crystal	space group	case	functional	remark	result
zinc-blende GaAs	F-43m	S on As's site next to a vacancy of As	r²SCAN	the host may rearrange around S_As–v_As(0); S_As–v_As can rearrange into a lower defect	(+2/0) defect level above the top of the valence band 0.24 eV
Cs2YbMgAs2	P-4m2	-	r²SCAN+rVV10	-	average Bader volume of Cs 39.4 Å3; average Bader volume of Yb 18.4 Å3; average Bader volume of Mg 8.2 Å3; average Bader volume of As 45.5 Å3
Ta-Nb-W compound Ta₈Nb₃W₂	P1̄	-	r²SCAN	-	incompressibility 209 GPa
lanthanum indium germanide (La₄InGe₂)	I4̄2d	-	r²SCAN	-	La 5d orbital occupancy per atom 2.0; occupied La 5d band centre relative to E_F -1.48 eV; La 4f orbital occupancy per atom 0.1; occupied La 4f band centre relative to E_F -0.89 eV; In 5s orbital occupancy per atom 1.2; occupied In 5s band centre relative to E_F -5.07 eV
Na2WTe4O12	C2/c	-	r²SCAN	-	constant-volume specific heat capacity at 298 K 0.399 J/g·K
La-Zr-Co compound La₂ZrCo₉	R3̄m	-	r²SCAN	-	worst-axis resistivity scaling figure of merit ρ_0 × λ 17.8 ×10⁻¹⁶ Ω m²; transport spin polarisation 52 %
orthorhombic CaGe₂O₅	-	-	a hybrid's calculation of manganese's light (HSE06 ΔSCF on r²SCAN+U's structure, scaled to measurement)	-	E_em(Mn²⁺) 2.366 eV
copper hafnium sulfide (Cu₄HfS₄)	I4̄2m	p-type transport	r²SCAN + SOC	-	Seebeck coefficient at 600 K and a carrier concentration of 1e+18 cm⁻³ 790 μV K⁻¹; Seebeck coefficient at 600 K and a carrier concentration of 1e+19 cm⁻³ 592 μV K⁻¹; Seebeck coefficient at 600 K and a carrier concentration of 1e+20 cm⁻³ 397 μV K⁻¹; Seebeck coefficient at 600 K and a carrier concentration of 1e+21 cm⁻³ 216 μV K⁻¹
(MgₓPd₁₋ₓ)₂Si (x = 0.619)	Fm3̄m	random solid solution	r²SCAN	The cell didn't keep the structure that is given, since its atoms moved up to 1.2 Å from their sites, so its values are those of a distorted form	avg. interatomic distance for bonded Mg–Si pairs 2.76 Å; avg. interatomic distance for bonded Pd–Si pairs 2.60 Å
Fr2BaSrF6	Fm-3m	-	GGA-PBEsol	-	lowest ω_opt(Γ) (< 0 if imaginary) -71.82 cm-1
BaMn₂(PO₄)₂	R3̄	-	r²SCAN+U	-	atomic volume 12.7 A^3/atom
Fm-3m Ag(111) on P-3m1 Mg3Nb6O11(0001)	-	-	r²SCAN+rVV10 with HSE06 band edges	this method failed a lab check: a barrier's change between two metals on one substrate	Schottky barrier to the conduction band 0.781 eV; Schottky barrier to the valence band 0.401 eV
CaLaAgSe₂S	Cmcm	-	HSE	-	computed VBM–CBM gap 2.18 eV
K2PtCl6-type Rb₂TeCl₆	-	-	r²SCAN+rVV10 and r²SCAN	-	Fröhlich α (electrons) 3.38; polaronic binding energy of a conduction electron 74 meV; effective mass of the electron polaron 1.2 m0; average LO phonon energy 21 meV
Sr₃V₂O₃S₄	P6₃	T/K = 300	r²SCAN	-	cubic anharmonic force as a percentage of the harmonic force at classical thermal displacements 17; four-phonon percentage of the total scattering rate of heat-carrying phonons 11; percentage of κ_lat carried by phonon coherences 17
nickel aluminum silicide (NiAl₂Si₂)	Immm	-	r²SCAN	-	real relative permittivity (n² − k²) at 633 nm 4.8; imaginary permittivity ε″ at 633 nm 21